Simulation summary

formula & space group & system & experimental value & theory & result \\
\hline
Ti3Ru & P4/mmm & - & - & revTPSS & near-Fermi-level density of states (DOS, window half-width ≈ 0.2 eV) 1.243 states/eV per atom; mean Fermi velocity ⟨vF⟩ 2.857 10⁵ m/s \\
TaVPd4Ni2 & C222 & - & - & r²SCAN & near-Fermi-level density of states (DOS, window half-width ≈ 0.2 eV) 0.503 states/eV per atom; spin polarization near EF 31.67 %; largest atomic spin magnetic moment 1.372 μB \\
SrRuAgP & P4/nmm & - & - & mBEEF & near-Fermi-level density of states (DOS, window half-width ≈ 0.2 eV) 0.414 states/eV per atom \\
Ru3Ir2NiAl2 & P4/mmm & (110) surface, 9.6 Å film & - & r²SCAN+rVV10 & near-Fermi-level density of states (DOS, window half-width ≈ 0.2 eV) 0.860 states/eV per atom \\
L12 Mn3Ge & - & +2% biaxial strain in the (001) plane, other dimensions held & unstrained Mn3Ge (Pm-3m): ordered moment 0.87 μB (powder, for Mn, saturation magnetisation per Mn) & optB86b-vdW & near-Fermi-level density of states (DOS, window half-width ≈ 0.2 eV) 1.281 states/eV per atom; mean Fermi velocity ⟨vF⟩ 1.744 10⁵ m/s; spin polarization near EF 44.44 %; largest atomic spin magnetic moment 1.773 μB; E_strain 11.48 meV per atom; average in-plane stress (tensile positive) 7.165 GPa \\
CuTi2Sb3 & P-4m2 & on the lattice of CuTa2Sb3 & - & SCAN+rVV10 & near-Fermi-level density of states (DOS, window half-width ≈ 0.2 eV) 0.745 states/eV per atom \\
MnP-type nickel monosilicide & - & - & - & MS1 & near-Fermi-level density of states (DOS, window half-width ≈ 0.2 eV) 0.265 states/eV per atom \\
Ag2ZnSn & Cmmm & - & - & PBEsol & near-Fermi-level density of states (DOS, window half-width ≈ 0.2 eV) 0.323 states/eV per atom; isotropic shear modulus μ (Hill approximation) 12.03 GPa; VRH Young's modulus 34.50 GPa; Poisson's ratio from the Hill-averaged bulk and shear moduli 0.434; longitudinal sound speed in the polycrystalline material 3.354 km s⁻¹; transverse acoustic velocity vT in polycrystalline form 1.148 km s⁻¹ \\
Sc3Pd2Ni & P4/mmm & -2% uniaxial strain along [110] & - & PBEsol & near-Fermi-level density of states (DOS, window half-width ≈ 0.2 eV) 0.632 states/eV per atom; uniaxial stress (+ tensile, − compressive) -2.411 GPa \\
Cu3SbS4 & P-43m & +2.4% uniaxial strain along [111] & - & r²SCAN+rVV10 & near-Fermi-level density of states (DOS, window half-width ≈ 0.2 eV) 0.243 states/eV per atom \\
La4TaAs2Te & P2/m & - & - & r²SCAN & near-Fermi-level density of states (DOS, window half-width ≈ 0.2 eV) 0.900 states/eV per atom; isotropic shear modulus μ (Hill approximation) 27.16 GPa; VRH Young's modulus 70.74 GPa; Poisson's ratio from the Hill-averaged bulk and shear moduli 0.302; longitudinal sound speed in the polycrystalline material 3.744 km s⁻¹; transverse acoustic velocity vT in polycrystalline form 1.993 km s⁻¹ \\
Zr2S3 & C2/m & - & - & WC & near-Fermi-level density of states (DOS, window half-width ≈ 0.2 eV) 0.451 states/eV per atom \\